DFT results

Task: estimate the HSE06, changed by as much as spin-orbit coupling changes PBE's result for HgInTeCl3 (space group P2_1/m) (gap: HSE06, wavelength: 589, thickness: 500).
Answer: theoretical band gap with spin-orbit coupling 3.12 eV

Q: What does GGA-PBEsol give for InAlPAs (space group Pmm2) (-1% biaxial strain in the (001) plane)?
A: The bulk modulus is 73 GPa.

Task: estimate the r²SCAN result for GaCrSe3 (space group Pnma).
Answer: volume 24.1 Å³/atom
As measured, it has a volume of 23.41 Å³/atom (diffraction).

Task: estimate the r²SCAN result for Mg6AuSb2 (space group P6_3/mcm).
Answer: width of the hyperbolic range of photon energy 0.00 eV, chroma C* 0.00, lightness L* 92, redness a* 0.00, yellowness b* 0.00 and least plasma energy over polarisations 5.87 eV

Task: estimate the GGA-PBE result for KFe2F7 (space group I4/mmm).
Answer: formation energy -2.27 eV/atom

Task: estimate the r2SCAN+rVV10 result for TlBi(AsO4)2 (space group I-4).
Answer: magnetic moment 0.00 μB/atom

Task: estimate the PET-MAD-S 1.6 (machine-learned potential) result for WMoCSi (space group P3m1).
Answer: shear modulus (Hill average) 138.1 GPa, Young's modulus (Hill average) 352.0 GPa, elastic constant C11 408.5 GPa, elastic constant C12 134.0 GPa, elastic constant C13 215.9 GPa and elastic constant C33 401.1 GPa

Q: What does GGA-PBE give for SrGaSnH (space group P3m1) (+0.8% biaxial strain in the (0001) plane)?
A: The energy relative to the unstrained cell is 0.974 meV/atom and the mean in-plane stress, positive in tension is 0.907 GPa.